Reported measurements

Experiments find that Fe3Si (Fm-3m) has a formation enthalpy of -81 kJ/mol.

Experiment gives TiAl0.8Zn2.2 (Pm-3m, 300 K) a formation enthalpy of -120 kJ/mol.

Experiments find that NiS2 (Pa-3, 298 K) has a formation enthalpy of -124.9 kJ/mol.